Formula, Symmetry, System, Functional, Remark, Result
monoclinic SnTe₂S₆ (40-1) surface, C2/m, "S-terminated, with Te beneath, from the bulk band edges", r²SCAN+rVV10, -, surface electron affinity 4.92 eV
TiW2, I4/mmm, -, r²SCAN, -, formation energy -0.03 eV per atom
monoclinic MgPbHg₆Se₈, Pm, -, LDA, doubtful: it includes the strain energy of another functional's geometry, formation energy -0.31 eV per atom
monoclinic Mn₂Pd₆Pt, C2/m, -, r²SCAN, -, elastic constant (C44) 88.2 GPa; elastic constant (C55) 85.9 GPa; elastic constant (C66) 93.9 GPa; elastic constant (C15) 1.8 GPa; elastic constant (C25) 1.2 GPa; elastic constant (C35) 1.4 GPa
tetragonal Fr₂SnCl₄, I4/mmm, -, r²SCAN+rVV10, -, electron density of states mass 0.85 m_e; effective density of conduction states at 300 K 2e+19 per cm³; distance to the next conduction band 0.00 eV; hole mass 0.22 m_e; hole density of states mass 0.75 m_e; effective density of valence states at 300 K 1.6e+19 per cm³
triclinic Yb₂Cu₃(TeO₃)₄Cl₄, P-1, -, r²SCAN+U+rVV10, "One compound that might be among its lowest competing phases, Yb3Cu3(TeO3)4Cl6 (from the Materials Project, space group P2/c, with 56 atoms in its primitive cell), went uncalculated, so the energy above the hull may be too low", energy above hull 0.0 meV/atom
monoclinic KLiUSe₃, P2₁/m, -, r²SCAN+rVV10, -, states at the Fermi level per eV per atom of its element (U 6d) 0.14; states at the Fermi level per eV per atom of its element (U 5f) 2.19; states at the Fermi level per eV per atom of its element (Se 4p) 0.053
monoclinic Al₂Ge₂O₇, C2/c, O 1s core level, HSE06, -, binding energy from the valence band top 527.49 eV
ZnSnSb0.208As1.792, I-42d, random alloy, r²SCAN+rVV10, -, formation energy -0.22 eV per atom
anti-CdI2-type tantalum hemicarbide (01-11) surface, -, "Ta-terminated, with C beneath", r²SCAN, -, outer atoms move out from slab middle (Ta) -0.13 Å
trigonal TiPb₂O₆, P-31m, -, SevenNet-0 (machine-learned potential), without LO-TO splitting, highest zone-center phonon frequency 630 cm⁻¹
rhombohedral Sn₃Ge₂, R-3m, -, r²SCAN, -, formation energy 0.04 eV per atom